Calculated properties

[PET-OMAD-S (machine-learned potential)] rhombohedral In3B2P2Sb3 (R3m): volume = 24 Å³/atom
[HSE06 hybrid DFT] tetragonal Ti5WIn2 (I4/mmm): volume = 18 Å³/atom
[r2SCAN meta-GGA] Cr3Pd12Zn (P4/mmm): volume = 15 Å³/atom
[PET-MAD-S 1.6+D3(BJ) (machine-learned potential)] tetragonal RbNa2CuO2 (I4mm): volume = 17 Å³/atom
[vdW-DF-cx] SiSe (Cmc21): volume = 24 Å³/atom
[r2SCAN meta-GGA] monoclinic LuAg(CO3)2 (C2/c): volume = 12 Å³/atom
[r2SCAN+rVV10] C8H4B2S6 (P21/c): volume = 15 Å³/atom; vs experiment: volume 15.02 Å³/atom (173 K, diffraction)
[HSE06+D3] rhombohedral COTe (R3m), under 0.5 GPa pressure: volume = 27 Å³/atom
[r2SCAN meta-GGA] monoclinic Rb2AgBiF6 (P21/c): volume = 19 Å³/atom
[r2SCAN meta-GGA] hexagonal Sc4SnO2Se (P-6m2): volume = 16 Å³/atom
[revPBE] alpha-Li3BO3: volume = 9 Å³/atom; vs experiment: volume 8.74 Å³/atom (diffraction)
[r2SCAN meta-GGA] orthorhombic Ag2HgGeS2Te2 (Aem2): volume = 28 Å³/atom
[HSE06 hybrid DFT] tetragonal LaPdBi2 (P4/nmm): volume = 27 Å³/atom
[r2SCAN+rVV10] orthorhombic Ag2ZnI4 (Pmn21): volume = 35 Å³/atom
[mBEEF] orthorhombic CaPtPb2O6 (Cmmm), under 7.5 GPa pressure: volume = 14 Å³/atom
[r2SCAN meta-GGA] tetragonal Sr2Pd4Ge3Bi (P-4m2): volume = 21 Å³/atom